DFT results

HfSSe (P3m1) (under 0.5 GPa pressure) was studied in rVV10, where its wavenumber of the lowest-lying optical phonon at the Brillouin zone centre (negative if imaginary) equals 20.28 cm-1.

SrFeRuO6 (P312) (temp. 300 K) was studied in r2SCAN+U, where its phonon thermal conductivity in the a direction inside one 100 nm grain equals 6.6 W/mK, its intragrain lattice thermal conductivity along b for a grain size of 100 nm equals 6.6 W/mK and its lattice thermal conductivity κ_L of an individual 100 nm crystallite along the c axis equals 3.0 W/mK.

Cs2NbIBr5 (I4mm) was studied in r2SCAN+rVV10, where its magnetisation μ_0M equals 0.036 T.

Nb3Mo2C (P4/nmm) (spin polarization neglected) was studied in r2SCAN, where its volume equals 15.1 Å3/atom.

Within r2SCAN, PbIn2O5 (Cmcm) is found to have an average Bader volume of Pb of 15.1 Å^3, an average Bader volume of In of 12.6 Å^3 and an average Bader volume of O of 15.6 Å^3.

Within r2SCAN, RhAs (Pnma) is found to have a volume of 15.6 Å3/atom. Measurements on RhAs (Pnma) find a volume of 15.09 Å³/atom (diffraction).

orthorhombic scandium(III) molybdate was studied in r2SCAN, where its K/μ equals 1.39, its P-wave velocity V_P equals 4.59 km/s, its transverse sound velocity equals 2.78 km/s, its mean acoustic wave velocity equals 3.07 km/s, its Debye temperature T_D equals 348 K and its κ_min equals 0.82 W/mK.

Ba2Mg6Au3 (P-62m) was studied in r2SCAN, where its reflectivity at 450 nm equals 72 %, its reflectivity at 550 nm equals 71 %, its reflectivity at 633 nm equals 77 % and its reflectivity at 650 nm equals 77 %.